## hexagonal ordered Si$_{0.5}$Sn$_{0.5}$ (space group P6$_{3}$mc, #186)
rSCAN results
V/N: 27.3 Å^3/atom

## tetragonal Sr$_{4}$Zn$_{8}$SnGeSi$_{6}$ (space group I$\bar{4}$2m, #121)
r²SCAN results
V/N: 19.9 Å^3/atom

## cubic Cs$_{4}$SrPb$_{3}$F$_{12}$ (space group Im$\bar{3}$m, #229)
r²SCAN results
V/N: 22.4 Å^3/atom

## tetragonal barium chromate(VI) (space group I4$_{1}$/a, #88), at 5 GPa
HSE results
V/N: 14.7 Å^3/atom
measured: BaCrO4 (Pnma) at ambient pressure: volume = 15.38 Å³/atom (diffraction)

## rhombohedral CaMgTe$_{2}$ (space group R$\bar{3}$m, #166)
r2SCANh results
V/N: 29.2 Å^3/atom

## Sc3Ru2Si (space group P4/mmm)
r2SCAN+D3(BJ) results
V/N: 16.4 Å^3/atom

## rhombohedral Tl$_{4}$SmDy$_{3}$S$_{8}$ (space group R$\bar{3}$m, #166)
r2SCAN+rVV10 results
V/N: 25.9 Å^3/atom

## triclinic C$_{26}$H$_{18}$Mn$_{4}$N$_{20}$O$_{10}$ (space group P$\bar{1}$, #2)
r2SCAN+rVV10 results
V/N: 10.2 Å^3/atom

## cubic Ir$_{3}$Sn (space group Pm$\bar{3}$m, #221)
PET-OMAD-S (machine-learned potential) results
V/N: 15.2 Å^3/atom

## chalcopyrite CdGeAs2 (space group I-42d), -1.5% uniaxial strain along [110]
GGA-PBEsol results
V/N: 24.8 Å^3/atom

## rhombohedral AgGaAl$_{2}$ (space group R$\bar{3}$m, #166)
r²SCAN results
V/N: 16.6 Å^3/atom

## trigonal Zr$_{2}$PdCu$_{3}$Al$_{2}$ (space group P3m1, #156)
r²SCAN results
V/N: 15.8 Å^3/atom